First-principles data

Formula  Symmetry  System  Theory  Remark  Result  experiment
Mg2Hf2Ir3  R-3m  -  r2SCAN  -  interband ε2 (3 eV) 10; interband ε2 (5 eV) 14  -
NiLaB4  I4/mmm, #139  -  r2SCAN  -  states at the Fermi level 0.39 per eV per atom  -
amorphous Ge44Sb20As6Te30  -  -  r2SCAN+rVV10  a learned potential made the glass; this method failed its lab check; its conductivities tend to be low  Allen-Feldman thermal conductivity at 300 K 0.173 W/(m K); thermal diffusivity at 300 K 0.127 mm²/s  -
GaHo  Cmcm, #63  -  r2SCAN  -  mean interband ε2 from 800 to 2500 nm 23  -
CsRb2Pb2Br7  C2/m  -  r2SCAN+rVV10  -  energy above hull 53 meV/atom; cohesive energy 3.09 eV/atom; density 4.30 g/cm³; formation energy with spin-orbit coupling -1.463 eV/atom  -
VTa5  Cmcm, #63  -  r2SCAN  -  absorption of a small sphere in water (400 to 700 nm) 9.4 μm²/μm³; absorption of a small sphere in water (700 to 1350 nm) 3.2 μm²/μm³  -
breithauptite (nickel antimonide)  P63/mmc, #194  -  r2SCAN  -  plasma energy (a) 6.6 eV; plasma energy (c) 6.2 eV  -
RuV  P4/mmm, #123  -  PET-OMat-S (machine-learned potential)  -  volume 14 Å³/atom  volume 13.54 Å³/atom (diffraction)
C15H10CdO6  P2/c, #13  Va_O defect, 2e site (0, 0.51, 0.25), in equilibrium with the decomposition products of the host  r2SCAN+rVV10 with HSE06 band edges  further charges may be stable  formation energy with Fermi level in mid gap 1.25 eV  -
Si5C3  R3m, #160  -  LDA  -  theoretical band gap 0.0 eV  -
C24H18Cu2I2N4O3  C2, #5  self-trapped hole (STH)  r2SCAN+rVV10  no self-trapped carrier was found  trapping energy 0.00 eV  -
Al2PdLi  Fm-3m, #225  -  r2SCAN  -  rms displacement along one axis at 0 K (Li) 0.081 Å; rms displacement along one axis at 0 K (Pd) 0.038 Å; rms displacement along one axis at 0 K (Al) 0.052 Å  -
zinc molybdate  C2/c, #15  -  r2SCAN+rVV10  -  formation energy -2.0 eV/atom  ZnMoO4 (P-1): formation enthalpy -1139.7 kJ/mol
LiMgPtP  F-43m  -  r2SCAN  -  lowest optical phonon at the zone centre (negative if imaginary) -100.2 cm⁻¹  -
TaZr4B2  Cmc21, #36  -  r2SCAN  -  magnetic moment 0.0 μB/atom  -
anhydrite (CaSO4)  Cmcm  Gd on Ca's site  HSE06  4f levels left out  transition level above valence band (+1/-1) 5.47 eV; transition level below conduction band (+1/-1) 2.62 eV; transition level above valence band (-1/-3) 6.27 eV; transition level below conduction band (-1/-3) 1.82 eV  -
Pnma IrGe(001) on P42/nmc ZrO2(001)  -  -  r2SCAN+rVV10  this method failed a lab check: work of separation  work of separation 0.908 J/m²  -
Ga2Zn2Mg  I4/mmm, #139  -  r2SCAN  -  colour CIELAB (L*) 83; colour CIELAB (a*) 5; colour CIELAB (b*) -1; colour CIELAB (C*) 5  -
davemaoite (calcium metasilicate)  Pm-3m, #221  -  PBEsol  -  volume 9 Å³/atom  CaSiO3 (P-1): volume 13.23 Å³/atom (diffraction)
MnCs3O3  P-1, #2  -  r2SCAN+U  -  nearest neighbours (Mn–O) 1.86 Å; nearest neighbours (Cs–O) 2.84 Å  -
MnRh4Zn3  Pmmm  -  r2SCAN  -  magnetisation 0.44 T; spin polarisation at Fermi level 31 %  -
AgNaF2  P21/m, #11  +1% uniaxial strain parallel to [100]  r2SCAN+D3(BJ)  -  theoretical band gap 1.3 eV  -
Sr3LaCo2Ta2O12  P1  -  r2SCAN+U  -  energy above hull 0.0 meV/atom; density 7.05 g/cm³; formation energy with spin-orbit coupling -2.983 eV/atom  -
GaSiP3  Pnma, #62  -  r2SCAN  -  elastic constant (C44) 55.3 GPa; elastic constant (C55) 64.3 GPa; elastic constant (C66) 54.0 GPa  -
SnGaSbO6  P-31c, #163  -  r2SCAN  -  energy above hull 50 meV/atom; cohesive energy 4.63 eV/atom; density 6.80 g/cm³; formation energy with spin-orbit coupling -1.764 eV/atom  -
Rh4CoY5  P4/mmm, #123  -  r2SCAN  -  magnetic moment 0.1 μB/atom  -
KNpSn2Cl8  P-1  -  r2SCAN+U  -  energy above hull 53 meV/atom; density 3.42 g/cm³  -
Co2TaY2  Immm, #71  -  r2SCAN  -  elastic constant (C44) 24.9 GPa; elastic constant (C55) 41.7 GPa; elastic constant (C66) 49.4 GPa  -
ZnIrRhMg  F-43m, #216  -  r2SCAN  -  mean Bader charge (Mg) 1.61 e; mean Bader charge (Rh) -0.76 e; mean Bader charge (Ir) -1.30 e; mean Bader charge (Zn) 0.45 e  -
Hf2Mn3Ge  R-3m  -  r2SCAN  -  formation energy -0.3 eV/atom  -
C  P63/mmc  -  r2SCAN+rVV10  -  mean Bader charge (C) 0.00 e  -
V2ScRb3O8  P-3m1, #164  -  r2SCAN  -  magnetic moment 0.0 μB/atom  -